Calculated properties

crystal; symmetry; case; functional; remark; result; measured
Na4Mg(SCN)6; P-31c; -; r2SCAN; -; ω_LO,max 2173 cm⁻¹; -
Mn3HgSe2Te2; P3m1; -; AM05; not the ground state; total magnetic moment per atom 1.86 μB per atom; -
LiLa2Rh4As3; P-4m2; -; r2SCAN; -; "principal EFG component V_zz at the Li site 0.08 ×10²¹ V/m²; EFG asymmetry parameter η at the Li site 0.00; modulus of the lithium nuclear quadrupole coupling e²Qq/h 0.074 MHz; frequency of the uppermost Li NQR line 0.037 MHz; principal EFG component V_zz at the La site -5.56 ×10²¹ V/m²; EFG asymmetry parameter η at the La site 0.12"; -
Ni34Mn3O40; I4/mmm; -; r²SCAN+U; -; heat of formation -1.31 eV atom⁻¹; -
CuAu4ZnAl2; R-3m; -; r2SCAN; -; "modulus of the zinc nuclear quadrupole coupling e²Qq/h 0.183 MHz; frequency of the uppermost Zn NQR line 0.055 MHz; principal EFG component V_zz at the Al site 0.14 ×10²¹ V/m²; EFG asymmetry parameter η at the Al site 0.00; modulus of the aluminum nuclear quadrupole coupling e²Qq/h 0.490 MHz; frequency of the uppermost Al NQR line 0.147 MHz"; -
FeIrN4; P2_12_12; -; vdW-DF2; -; density of states N(E) averaged over approximately E_F ± 0.4 eV 0.456 states/eV per atom; -
CuGaTeSe; R3m; -; r²SCAN+rVV10; without LO-TO splitting; ω_max(Γ) 226 cm⁻¹; -
NaAl2S3I; Cm; (001) in-plane biaxial strain of -2.25%; PBEsol; -; "lowest ω_opt(Γ) (< 0 if imaginary) 37.34 cm⁻¹; mean clamped-ion dielectric constant 4.148; n_∞ (orientational average) 2.037"; -
Fe3Ni; Fm-3m; -; r2SCAN; -; K_0 187 GPa; -
fergusonite LaNbO4; C2/c; -; r2SCAN; -; computed VBM–CBM gap 4.32 eV; band gap = 4.35 eV (monoclinic fergusonite, powder, UV-vis diffuse reflectance)
Sb2S3; P2_1/c; -; r²SCAN+rVV10; -; "number of electrons in occupied 5s states per Sb atom 1.8; VBM-referenced center of mass of the occupied Sb 5s partial DOS -8.09 eV; number of electrons in occupied 5p states per Sb atom 2.5; number of electrons in occupied 3p states per S atom 4.6; VBM-referenced center of mass of the occupied S 3p partial DOS -2.34 eV"; -
Ba6Pb2NF; Fm-3m; -; r²SCAN+rVV10; -; "average Bader volume per Ba atom 30.2 Å3; average Bader volume per Pb atom 60.8 Å3; average Bader volume per N atom 17.9 Å3; average Bader volume per F atom 14.9 Å3"; -